Calculated properties

| formula | symmetry | case | experimental value | functional | remark | result |
|---|---|---|---|---|---|---|
| BaLaAg2O4 | P4/mmm | (101) surface | - | DFT-r2SCAN | - | electron work function 3.05 eV |
| monoclinic sodium yttrium chloride | - | - | - | r2SCAN+rVV10 | without LO-TO splitting | top zone-centre optical mode 280 cm⁻¹ |
| samarium copper silicide SmCu₂Si₂ | I4/mmm | wavelength: 633, thickness: 10 | - | r2SCAN, from the optical spectrum | - | conduction-electron plasma energy 5.26 eV |
| cesium rubidium nickel chloride CsRbNiCl₅ | Imm2 | - | - | PBEsol+DMFT | - | largest long-lived d-shell local moment in the paramagnetic state 1.028 μ_B; highest instantaneous on-site magnetic moment of the d electrons 1.380 μ_B |
| AcOBr | P4/nmm | - | - | DFT-r2SCAN | - | Pugh's ductility index (B/G) 1.76; longitudinal sound velocity vL 3.56 km s⁻¹; transverse acoustic velocity 2.02 km s⁻¹; average sound speed v_avg 2.25 km s⁻¹; Debye characteristic temperature 234 K; minimum lattice thermal conductivity 0.52 W m⁻¹ K⁻¹ |
| intermetallic YNiRhGa₂ | I-4m2 | - | - | DFT-r2SCAN | - | Vzz at the Rh nucleus -2.04 ×10²¹ V/m²; ηQ(Rh) 0.00; Vzz at the Ga nucleus -2.78 ×10²¹ V/m²; ηQ(Ga) 0.00; Ga NQCC (absolute value) 11.5 MHz; position of the highest-frequency peak in the gallium NQR spectrum 5.76 MHz |
| intermetallic Sc₃Pd₂Al₃ | P-62m | - | - | DFT-r2SCAN | - | bare Drude plasma energy 3.90 eV; smallest principal Drude plasma energy ħω_p 2.81 eV; lowest-energy plasmon 12.99 eV; Q_LSP (−ε′/ε″) at 633 nm 0.28; total solar absorptance of an opaque surface 37 %; luminous transmittance of a 10 nm thick film 26 % |
| rubidium gold iodide Rb₂AuI | Fm-3m | - | - | SevenNet-l3i5 (machine-learned potential) | without LO-TO splitting | top zone-centre optical mode 62 cm⁻¹ |
| BaCu₆Ge₂S₈ | Pbcm | vanadium atom occupying a Cu lattice site, at (0.05, 0.0, 0.63) on a 8e lattice site | - | r2SCAN with HSE06 band edges | further charges may be stable | zero-phonon transition energy for electron capture by the q = +2 defect 1.59 eV; structural relaxation energy after a defect of charge +2 captures an electron 0.25 eV; mean phonon energy ħω for electron capture at q = +2 24 meV; Huang–Rhys factor S (lower bound, electron capture, q = +2) 10.4; classical electron capture barrier for charge state +2 1.84 eV; PL band maximum ħω_max for radiative capture of a CBM electron in charge state +2 1.35 eV |
| LiMgCoF6 | P42nm | - | - | r2SCAN+U | - | antiferromagnetic ordering temperature 0.46 K; TMF 6.9 K; asymptotic Curie temperature -6.5 K |
| Mg3CdTe4 | P-4m2 | interstitial O | - | r2SCAN+rVV10 | - | binding energy for single-O insertion 1.31 eV; lattice volume expansion due to a single oxygen interstitial 3.1 Å³; change in the cell's net magnetic moment due to a single oxygen interstitial 0.00 μ_B |
| bismuth nickel aluminum oxide Bi₂NiAlO₆ | R3 | for T = 300 K | - | r2SCAN+U | - | frequency ω at which the normalized cumulative κL of 100 nm grains reaches 50% 57 cm⁻¹; frequency ω at which the normalized cumulative κL of 100 nm grains reaches 90% 212 cm⁻¹ |
| gamma-Nb4N3 | I4/mmm | - | - | PET-OMat-S (machine-learned potential) | - | lowest zone-center optical phonon frequency (negative if imaginary) 79.01 cm⁻¹ |
| ordered BaTe₀.₇₅Se₀.₂₅ | Pmmm | for T = 300 K | - | r2SCAN+rVV10 | - | median mean free path of heat carriers 27 nm; v_median of heat-carrying phonons 1.6 km s⁻¹; median τph (heat carriers) 14 ps |
| cubic yttrium oxide | Ia-3 | Ge-Si pair (Ge(Y)–Si(Y)) | - | PBE0 | the host may rearrange around Ge_Y–Si_Y(+4) | (4+/3+) level relative to the valence band maximum 0.59 eV |
| beta-germanium diselenide | P2₁/c | - | formation enthalpy -102 kJ/mol (by combustion calorimetry in fluorine) | HSE06+D3 | - | enthalpy of formation -0.28 eV per atom |